DFT results

Compound; Symmetry; System; measured; Method; Result
Mg3Sb2; P-4m2; -; Mg3Sb2 (P-3m1): formation enthalpy -68.1 kcal/mol, or -0.591 eV/atom; BEEF-vdW; formation energy from the elements -0.4 eV/atom
KPt2Se3; R-3m; -; -; r²SCAN+rVV10; ε(0) 11
TaNi2Bi3O9; P212121; -; -; r²SCAN+U; total magnetic moment per atom 0.0 Bohr magnetons per atom
rock salt TiN; Fm-3m; pressurized to 5 GPa; TiN (Fm-3m) at ambient pressure: volume 9.49 Å³/atom (diffraction); DFT (r2SCAN); average volume per atom 9 Å^3/atom
CdLi2Cl4; Imma; -; -; r²SCAN+rVV10; "crystal density 3.02 g/cm^3; energy relative to competing phases 5 meV/atom; E_coh per atom 3.23 eV/atom"
TiHfSi2; P4/mmm; -; -; DFT (PBEsol); formation energy from the elements -0.5 eV/atom
rutile GeO2; P42/mnm; +0.5% biaxial strain in the (001) plane; unstrained GeO2 (rutile, P42/mnm): optical gap 5.35 eV (direct-allowed transition); PBE0; computed bandgap energy 4.3 eV
NiAs-type SnPt; P63/mmc; (10-10) face; -; DFT (PBE); surface energy σ 0.9 J m⁻²
Ta3SeI4Br3; P3m1; -; -; Boltzmann equation in r²SCAN+rVV10; lattice thermal conductivity (κ_xx + κ_yy + κ_zz)/3 at 300 K (r2SCAN, BTE) 3.20 W/(m K)
AlCuPt; P4/nmm; -; -; DFT (r2SCAN); computed bandgap energy 0.0 eV
Si5C7; P1; -; -; DFT (LDA); formation energy from the elements 0.7 eV/atom
MoS2: monolayer MoS2 with 2 O and 1 H added, and 1 Mo removed, structure 72cdde; -; -; -; PBEsol; energy relative to the starting structure -4.29 eV
NiF2; R-3m; -; NiF2 (rutile, P42/mnm): ordered moment 2 μB (for Ni); DFT (PBE); "largest atom-resolved magnetic moment 1.65 μ_B; spontaneous magnetization 0.56 T; energy gain of the FM state over the most stable alternative spin configuration 0.0 meV per magnetic atom"
Cd5S2Se2Te; Imm2; (100) surface, 4.3 Å film; -; DFT (r2SCAN); CBM depth below vacuum 3.6 eV
YbSO4; Cmcm; -; -; r²SCAN+rVV10; average volume per atom 13 Å^3/atom
cubic BAs; -; (001)-plane biaxial strain: -2.4%; -; DFT (r2SCAN); "harmonic mean of the directional hole effective masses 0.214 m0; elastic strain energy 17.65 meV/atom; average in-plane normal stress (+ tensile, − compressive) -8.651 GPa"
1T-TiSe2; P-3m1; sheet, 2 layers; -; PBE+D3(BJ); cleaving energy 0.6 J m⁻²
Si2GeSn; Pmm2; (001)-plane biaxial strain: +2.25%; -; rev-vdW-DF2; average volume per atom 26 Å^3/atom
A15 Mo3Ge; -; -; band gap 0 eV (a metal, no gap); DFT (LDA); computed bandgap energy 0.0 eV
tetragonal MnLiO2; I41/amd; -; -; PBEsol+DMFT at 600 K; "spectral weight on magnetic ions normalised to the total at the poorer edge of the DMFT energy gap, assigned 0 if there is no gap or a broad band sets it 58 %; mean persistent Mn moment (DMFT) 3.9 μ_B"
LaSBr; R-3m; (0001) face; -; r²SCAN+rVV10; valence band maximum below the vacuum level 6.8 eV
H3OCl; R3m; -; -; r²SCAN+rVV10; "crystal density 1.67 g/cm^3; energy relative to competing phases -32 meV/atom; E_coh per atom 3.20 eV/atom"
AlInF4; P4/mmm; -; -; LAK; computed offset of the lowest direct bandgap above the fundamental bandgap in the LAK meta-GGA 0.10 eV
InTlP2Se6; P-1; -; volume 26.06 Å³/atom (175 K, diffraction); DFT (r2SCAN); average volume per atom 28 Å^3/atom